Task: estimate the HSE06 hybrid DFT result for calcium palladium oxide (Ca2PdO3) in Immm, #71.
Answer: calculated band gap 2.0 eV

Task: estimate the r2SCAN+rVV10 result for C6H3OP in Pnma.
Answer: gap slope with pressure -123 meV/GPa, calculated gap slope with log volume 1.32 eV, calculated least direct gap slope with log volume 1.32 eV and hydrostatic bulk modulus 10.8 GPa

Q: What does r2SCAN+rVV10 give for cadmium zinc gallium nitride (Cd4ZnGaN2) in P-6m2, #187?
A: The density of states within about 0.2 eV of the Fermi level is 0.338 states/eV per atom.

Q: What does r2SCAN meta-GGA give for palladium bismuth telluride (Pd3BiTe) in P2/m, #10?
A: The interband ε2 (3 eV) is 8.2 and the interband ε2 (5 eV) is 5.9.

Q: What does r2SCAN+rVV10 give for indium aluminum telluride (InAlTe3) in Cc, #9?
A: The calculated least direct gap with spin-orbit coupling is 1.35 eV.

Task: estimate the r2SCAN+rVV10 result for Ti5Al2C3 in R-3m.
Answer: work of adhesion to Zn(0001) by r2SCAN+rVV10 3.35 J/m² and wetting ratio with Zn(0001) by r2SCAN+rVV10 2.818

Task: estimate the r2SCAN+rVV10 result for copper magnesium indium telluride (CuMgIn2Te4) in I-42m, #121.
Answer: absorption of a small sphere in water (400 to 700 nm) 8.1 μm²/μm³ and absorption of a small sphere in water (700 to 1350 nm) 4.3 μm²/μm³

Task: estimate the r2SCAN+rVV10 result for AsAt3Zn3 in Pm, #6.
Answer: electrons per atom (filled shells, At 6p) 5.5 and band centre from the valence band top (filled shells, At 6p) -2.29 eV

Q: What does r2SCAN meta-GGA give for intermetallic Y2Cu3AuAl4 in P-4m2, #115?
A: The interband ε2 (3 eV) is 10 and the interband ε2 (5 eV) is 8.2.

Q: What does SevenNet-l3i5 (machine-learned potential) give for a substitutional O impurity at the N site (O_N) (next to 6 Ti) in hafnium titanium nitride (HfTi2N3) in P4/nmm, #129 (1 out of 24)?
A: The substitution energy is -1.5 eV.

Q: What does G0W0 from r2SCAN give for Ag2ZnSiS4 in Pc?
A: The calculated band gap by G0W0 is 3.13 eV.
In the lab, Ag2ZnSiS4 (Pc) shows an optical gap of 3.28 eV (at an unstated temperature, by diffuse reflectance spectroscopy).

Task: estimate the r2SCAN+rVV10 result for titanium vanadium telluride (Ti3VTe6) in R-3, #148.
Answer: states at Fermi level with spin-orbit coupling 0.37 per eV per atom

Task: estimate the r2SCAN meta-GGA result for the (001) surface plane of AsSiTa in P4/nmm, #129 (slab: large).
Answer: adsorption energy of O by r2SCAN 1.64 eV

Q: What does HSE06+SOC give for p-type conduction in Cu2S3SiTeZn in Cm, #8?
A: The highest power factor over relaxation time (300 K) is 20 ×10¹⁰ W/(m K² s), the highest power factor over relaxation time (600 K) is 39 ×10¹⁰ W/(m K² s) and the highest power factor over relaxation time (900 K) is 53 ×10¹⁰ W/(m K² s).

Task: estimate the r2SCAN with HSE06's shift result for amorphous In39Ga32Sn29 oxide (remark: a learned potential made the glass).
Answer: refractive index at 633 nm 2.057

Q: What does r2SCAN+rVV10 give for tungsten mononitride (0001) on cubic zirconia (111) (remark: this method failed a lab check: work of separation)?
A: The work of separation is 1.85 J/m².